{"compound": "K4MnCl6", "space_group": "Im-3m", "method": "r²SCAN+U+rVV10", "largest spin moment within a sphere [μB]": 4.50}
{"compound": "rhombohedral sodium lithium vanadium bromide Na₂LiVBr₆", "space_group": "R3", "method": "hybrid DFT (HSE06)", "sizes of the largest moments within atomic spheres (V) [μB]": 1.85}
{"compound": "orthorhombic K₃ErSi₃O₈(OH)₂", "space_group": "Pnma", "system": "Ba at the K position, 4c position, (x, y, z) = (0.13, 0.25, 0.08), growth chemical potentials minimizing the defect's E_form", "method": "r²SCAN with HSE06 band edges", "formation energy with Fermi level at valence band top (charge +1) [eV]": -2.88, "formation energy with Fermi level at valence band top (charge 0) [eV]": 3.56}
{"compound": "orthorhombic strontium thorium sulfide Sr₂ThS₄", "space_group": "Pbam", "method": "r²SCAN+rVV10", "hole mass (along b) [m_e]": 1.4, "hole mass (along a) [m_e]": 2.4, "hole mass (along c) [m_e]": 3.1}
{"compound": "gamma′-V2O5", "space_group": "Pnma", "system": "element: O, u: V 0", "method": "r²SCAN+U with 0 eV on V", "energy of a vacancy of O in a face [eV]": 1.86}
{"compound": "monoclinic Pb₄Sn₃S₆Se", "space_group": "Cm", "system": "at a pressure of 1 GPa", "method": "DFT-PBEsol", "lattice constant a [Å]": 13.68, "lattice constant b [Å]": 4.122, "lattice constant c [Å]": 12.37, "density [g/cm³]": 6.972, "mean distance to the nearest neighbour [Å]": 2.874, "shortest distance from Sn to its first shell of neighbours [Å]": 2.794}
{"compound": "orthorhombic BiSeCl", "space_group": "Pnma", "system": "T = 300 K", "method": "r²SCAN+rVV10", "frequency below which heat is carried (50%) [cm-1]": 31, "frequency below which heat is carried (90%) [cm-1]": 116}
{"compound": "Mg3Zn2Te5", "space_group": "I-4m2", "system": "+0.75% uniaxial strain along [001]", "method": "DFT-PBEsol", "static dielectric constant": 9.4}
{"compound": "monoclinic palladium boride Pd₅B₂", "space_group": "C2/c", "method": "DFT (r2SCAN)", "rms displacement at 298 K (Pd, a) [Å]": 0.079, "rms displacement at 298 K (Pd, b) [Å]": 0.079, "rms displacement at 298 K (Pd, c) [Å]": 0.074, "rms displacement at 298 K (B, a) [Å]": 0.115, "rms displacement at 298 K (B, b) [Å]": 0.091, "rms displacement at 298 K (B, c) [Å]": 0.081}
{"compound": "trigonal LiSb₃Te₂", "space_group": "P3̄m1", "method": "r²SCAN+rVV10", "shear modulus [GPa]": 27, "Young's modulus [GPa]": 67}
{"compound": "monoclinic hafnium silver germanide Hf₁₅AgGe₁₆", "space_group": "Cm", "method": "DFT (r2SCAN)", "density [g/cm³]": 11.22, "energy above competing phases [meV/atom]": 60, "cohesive energy [eV/atom]": 5.60, "states at Fermi level [per eV per atom]": 0.28}
{"compound": "tetragonal magnesium zinc sulfide MgZnS₂", "space_group": "P4̄m2", "method": "DD-r²SCANH with spin-orbit coupling", "calculated band gap [eV]": 4.62}
{"compound": "tetragonal bismuth tantalum oxide BiTaO₄", "space_group": "I4₁/a", "method": "DFT-PBEsol", "formation energy [eV per atom]": -2.23}
{"compound": "cubic barium iron hafnium oxide Ba₂FeHfO₆", "space_group": "Fm3̄m", "method": "hybrid DFT (HSE06)", "calculated band gap [eV]": 0.00}
{"compound": "tetragonal magnesium zirconium tungsten oxide MgZrWO₆", "space_group": "P4₂nm", "method": "hybrid DFT (HSE06)", "electronic permittivity": 4.51, "refractive index": 2.12, "birefringence": 0.071, "reflectance below the gap": 0.129, "electronic polarisability [Å³ per formula unit]": 13.5}
{"compound": "K3NdAc2Se6", "space_group": "C2/m", "method": "r²SCAN+rVV10 shifted to the HSE06 gap", "remark": "4f levels left out", "onset of direct absorption at 1 per μm [eV]": 3.37, "calculated onset above band gap [eV]": 0.33, "onset of direct absorption at 10 per μm [eV]": 3.51, "direct absorption at 589 nm [per μm]": 0.00, "efficiency of an ideal solar cell 0.5 μm thick by direct absorption [%]": 1.9}
{"compound": "chalcopyrite CuGaTe₂", "method": "r²SCAN+rVV10", "shear modulus [GPa]": 28.3, "Young's modulus [GPa]": 72.9, "Poisson ratio": 0.29, "density [g/cm³]": 5.99, "hydrostatic bulk modulus [GPa]": 57.7, "universal anisotropy index": 0.70, "observed": "Young's modulus 60.4 GPa (chalcopyrite, ultrasound), density 5.99 g/cm³ (chalcopyrite), bulk modulus 51.5 GPa (from speeds of sound)"}
{"compound": "monoclinic Hg₂CdGeF₆", "space_group": "C2/m", "method": "r²SCAN+rVV10 shifted to the HSE06 gap", "refractive index at 589 nm (at 19° from c)": 1.88, "refractive index at 589 nm (along b)": 1.94, "refractive index at 589 nm (at 18° from a)": 2.16}
{"compound": "monoclinic BAl₂As₂Sb", "space_group": "Pm", "method": "DFT (r2SCAN)", "remark": "doubtful", "electron effective mass [electron masses]": 0.34}
{"compound": "tetragonal rubidium sodium indium bromide RbNaIn₂Br₈", "space_group": "I4̄m2", "method": "r²SCAN+rVV10", "band centre from the valence band top (filled shells, Br 4p) [eV]": -0.85}
{"compound": "tetragonal zinc indium gallium sulfide ZnInGaS₄", "space_group": "I4̄", "method": "DFT (r2SCAN)", "rms displacement along one axis at 298 K (Zn) [Å]": 0.111, "rms displacement along one axis at 298 K (In) [Å]": 0.104, "rms displacement along one axis at 298 K (Ga) [Å]": 0.103, "rms displacement along one axis at 298 K (S) [Å]": 0.104}
{"compound": "monoclinic GdMoO₄F", "space_group": "P2₁/c", "method": "DFT (r2SCAN)", "field gradient Vzz (Gd) [×10²¹ V/m²]": 9.35, "field gradient's asymmetry (Gd)": 0.59, "quadrupole coupling size (Gd) [MHz]": 287, "highest NQR line (Gd) [MHz]": 152, "field gradient Vzz (Mo) [×10²¹ V/m²]": 5.47, "field gradient's asymmetry (Mo)": 0.76}
{"compound": "SrZrO₃/BaSn₀.₇₅Ge₀.₂₅O₃ heterostructure, strained to SrZrO₃ (001)", "method": "a dielectric-dependent hybrid+SOC", "remark": "this method failed a lab check: barrier for electrons", "electron barrier from the first layer into the second [eV]": -3.328}
{"compound": "MgB9N", "space_group": "R-3m", "system": "Ge on N's site", "method": "r²SCAN, against HSE06's band edges", "defect's donor level, below the conduction-band bottom [eV]": 1.37, "defect's acceptor level, above the valence-band top [eV]": 1.97, "defect's deepest level, from the nearer band edge [eV]": 1.00, "peak of the defect's emission [eV]": 1.42, "defect's classical barrier to capture [eV]": 0.92}